Computed values

CuHf2F11 (space group C2/c) by r²SCAN -> modulus of rigidity 46.4 GPa, Young's modulus (Y) 112 GPa, Poisson ratio 0.21, ρ 5.76 g cm⁻³, bulk modulus of elasticity 57.7 GPa, universal elastic anisotropy index 1.3
BaAgAl2 (space group R-3m) by r²SCAN -> Ba 5p orbital occupancy per atom 6.0, occupied Ba 5p band center relative to the Fermi level -14.00 eV, Ag 4d orbital occupancy per atom 9.7, occupied Ag 4d band center relative to the Fermi level -5.71 eV, Al 3p orbital occupancy per atom 2.6, occupied Al 3p band center relative to the Fermi level -2.53 eV
InMo3Te3 (space group P63/m) by r2SCAN+rVV10 -> bulk modulus K 42 GPa
RbCo(SO4)2 (space group P-1) by r2SCAN+U -> energy above the convex hull 6 meV atom⁻¹, ρ 3.32 g cm⁻³
Cr2SnPoO8 (space group Cmmm) by r2SCAN+U -> shortest Cr–O distance 1.96 Å, shortest Sn–O distance 2.04 Å, shortest Po–O distance 2.07 Å
Al2GeTe4 (space group I-4) by r2SCAN+rVV10 -> energy above the convex hull 98 meV atom⁻¹, cohesive energy of the solid 3.38 eV atom⁻¹, ρ 4.55 g cm⁻³, formation energy per atom including spin-orbit coupling -0.289 eV atom⁻¹
hexagonal CrSi2, under uniaxial strain of -1% in the [0001] direction by SevenNet-l3i5 (machine-learned potential) (remark: without LO-TO splitting) -> highest-frequency Γ mode without LO–TO splitting 402 cm-1; vs experiment: unstrained CrSi2 (P6422): highest zone-centre phonon = 456 cm⁻¹ (single crystal, 295 K, circularly polarised Raman)
FeCrO4F (space group C2/c) by r2SCAN+U shifted to the HSE06 gap -> photon energy hν at the 1 per micron onset of direct absorption 3.37 eV, computed excess of the optical onset over the energy gap 0.14 eV, photon energy hν at the 10 per micron onset of direct absorption 3.46 eV, direct-transition absorption coefficient α(589 nm) 0.00 per μm, limiting efficiency of a 0.5-micrometre-thick solar cell based on the direct absorption spectrum 1.8 %
SrRuGe3 (space group I4mm) by r²SCAN -> V/N 20.3 Å³ per atom
LiTiAu6 (space group Fm-3m) by r²SCAN -> ρ 15.13 g cm⁻³, cohesive energy of the solid 3.61 eV atom⁻¹, electronic DOS g(E_F) 0.682 per eV per atom
Ba3Co2RuO9 (space group Cm) by r2SCAN+U -> phonon free energy F_ph(50 K) 60 meV atom⁻¹, phonon free energy F_ph(100 K) 58 meV atom⁻¹, phonon free energy F_ph(200 K) 47 meV atom⁻¹, phonon free energy F_ph(298 K) 28 meV atom⁻¹, phonon free energy F_ph(600 K) -68 meV atom⁻¹, phonon free energy F_ph(1000 K) -250 meV atom⁻¹
Ba2ZnF6 (space group I4/mmm), O on F's site, site 4c at 0 0.5 0 by r2SCAN with HSE06 band edges -> photoluminescence linewidth at room temperature for recombination of a conduction-band electron with the defect in charge state 0 0.72 eV